Computed values

Within r2SCAN+rVV10, rhombohedral SnGeO3 (#148) is found to have an elastic constant (C15) of -6.0 GPa.

trigonal Sn4Ge7Si (#156) was studied in LDA (remark: doubtful: it includes the strain energy of another functional's geometry), where its formation energy equals 0.10 eV per atom.

Conduction electrons in orthorhombic Cu2CdSnTe2Se2 (#42) was studied in HSE06 + SOC, where its Seebeck coefficient at 600 K (doping 1e+18 per cm³) equals -363 μV/K, its Seebeck coefficient at 600 K (doping 1e+19 per cm³) equals -211 μV/K and its Seebeck coefficient at 600 K (doping 1e+20 per cm³) equals -80 μV/K.

trigonal Ba3NbFe2S9 (#164) was studied in HSE06, where its computed band gap equals 0.00 eV.

orthorhombic Na3VB6O13 (#19) was studied in HSE06+D3, where its lattice constant a equals 7.605 Å, its lattice constant b equals 10.124 Å and its lattice constant c equals 12.337 Å. Measurements on it find a = 7.736, b = 10.188, c = 12.57 Å (273 K, diffraction, on the paper's own axes).

Within r2SCAN, FeRh5Ga2 (I4/mmm) is found to have an interband ε2 (0.5 eV) of 69, an interband ε2 (0.75 eV) of 63, an interband ε2 (1 eV) of 61, an interband ε2 (1.25 eV) of 53, an interband ε2 (1.5 eV) of 46 and an interband ε2 (2 eV) of 30.

Within optB88-vdW, the (100) surface of Ti2Pd2Ag (P4/mbm) (3.7 Å film) is found to have a density of states within about 0.2 eV of the Fermi level of 1.620 states/eV per atom.

Within r2SCAN+D4, alpha-dilithium oxide (+4.5% axial strain in the [001] direction) is found to have a lowest optical phonon at the zone centre (negative if imaginary) of 431.3 cm⁻¹, a mean electronic relative permittivity of 2.744, a long-wavelength refractive index (mean over directions) of 1.657 and a birefringence (extraordinary less ordinary index) of -0.002. In the lab, unstrained Li2O (Fm-3m) shows an electronic permittivity of 2.68 (infrared reflectivity). In the lab, unstrained Li2O (antifluorite (C1), Fm-3m) shows a refractive index of 1.644 (at 589 nm).

Within r2SCAN+rVV10 shifted to the HSE06 gap, Cs3KH4 (Cmmm) is found to have an onset of direct absorption at 1 per μm of 3.22 eV, a computed onset above band gap of 0.21 eV, an onset of direct absorption at 10 per μm of 4.03 eV, a direct absorption at 589 nm of 0.00 per μm and an efficiency of an ideal solar cell 0.5 μm thick by direct absorption of 2.9 %.

Within r2SCAN, orthorhombic SrRu2Al10 (#63) is found to have a unscreened plasma energy of free electrons of 2.45 eV, a least unscreened plasma energy over polarisations of 2.30 eV, a lowest plasmon of 16.29 eV, a sunlight absorbed by an opaque piece of 44 %, a daylight through a 10 nm film of 14 % and a width of hyperbolic range of 0.00 eV.

Holes in yavapaiite-type BaGe(PO4)2 (C2/m) was studied in r2SCAN + SOC, where its highest power factor over relaxation time (300 K) equals 16 ×10¹⁰ W/(m K² s), its highest power factor over relaxation time (600 K) equals 27 ×10¹⁰ W/(m K² s) and its highest power factor over relaxation time (900 K) equals 34 ×10¹⁰ W/(m K² s).

high-temperature hexagonal barium aluminum oxide ((0001) plane strained biaxially by -2.4%) was studied in r2SCAN, where its energy relative to the unstrained cell equals 11.52 meV/atom and its mean in-plane stress, positive in tension equals -5.082 GPa.

Within r2SCAN, cubic TaMo (#221) (with the lattice vectors of MoW) (remark: without LO-TO splitting) is found to have a highest zone-center phonon of 248 cm⁻¹.

Within r2SCAN, hexagonal KScS2 (#194) is found to have a formation energy of -2.03 eV per atom.

Within r2SCAN, InW2N5 (P2/m) is found to have a density of 7.30 g/cm³, an energy above competing phases of 105 meV/atom and a cohesive energy of 5.56 eV/atom.

Gd5Po2O10Cl3 (C2/m) was studied in r2SCAN, where its volume equals 17.6 Å³ per atom.

rhombohedral SrCdO2 (#166) was studied in PBEsol (remark: without LO-TO splitting), where its highest zone-center phonon equals 428 cm⁻¹.

Within r2SCAN shifted to the HSE06 gap, rhombohedral Ba7Pd(BO3)6 (#148) is found to have a refractive index at long wavelengths of 1.92, an electronic permittivity of 3.70, a refractive index at 589 nm of 2.03, a birefringence at long wavelengths of 0.030, a birefringence at 589 nm of 0.053 and a Abbe number of 7.5.

Within r2SCAN, Sr3YPd8 (R3m) is found to have a plasma frequency of 3.07 eV, a rms Fermi velocity of 3.55 ×10⁵ m/s, a resistivity times mean free path of 21.2 ×10⁻¹⁶ Ω m², a lowest plasma frequency of 2.88 eV, a highest plasma frequency of 3.15 eV and a resistivity times mean free path along best axis of 20.4 ×10⁻¹⁶ Ω m².

Within r2SCANh, tetragonal SrRu2Rh2B4 (#81) is found to have a density of 7.92 g/cm³ and an energy above competing phases of 52 meV/atom.

Within r2SCAN+U+rVV10, monoclinic CsV(C2O4)2·6H2O (#12) is found to have an energy above hull of 26 meV/atom and a density of 2.36 g/cm³.

orthorhombic CuVO4 (#74) was studied in r2SCAN+rVV10, where its nearest neighbours (V–O) equals 1.66 Å and its nearest neighbours (Cu–O) equals 1.83 Å.

A neutral Ta vacancy in tetragonal Ta3B2 (#127) (Wyckoff 2a, (x, y, z) = (0, 0, 0), Ta-rich chemical potentials) was studied in r2SCAN, where its unrelaxed formation energy equals 3.85 eV and its change of net moment equals 0.0 μB.

orthorhombic TaW3Mo4 (#47) ((100) plane strained biaxially by -0.75%) was studied in PET-OMat-S (machine-learned potential), where its lowest optical phonon at the zone centre (negative if imaginary) equals 99.28 cm⁻¹.